First-principles data

ordered Mg0.125Zn0.875O in Cm, No. 8, interstitial hydrogen atom, at the chemical potential limit most favorable to the defect / r²SCAN with HSE06 band edges / formation energy with Fermi level at valence band top (charge 0) 1.95 eV / formation energy with Fermi level at valence band top (charge -1) 5.46 eV
GeS2 in I-42d, +3% uniaxial strain along [001] / HSE06 / volume 24.6 Å³ per atom [experiment: unstrained GeS2 (I-42d): volume 22.88 Å³/atom (diffraction)]
ZrS2 in R-3m, sheet, 1 layer / HSE06+D3 / calculated smallest direct gap 2.617 eV / hole mass (harmonic mean over directions) 0.272 m_e
BiGaIr2S6 in P21/m, Ga on Ir's site, site 2e at 0.46 0.25 0.35, in the growth that favours it most / r²SCAN with HSE06 band edges / formation energy with Fermi level in mid gap 0.10 eV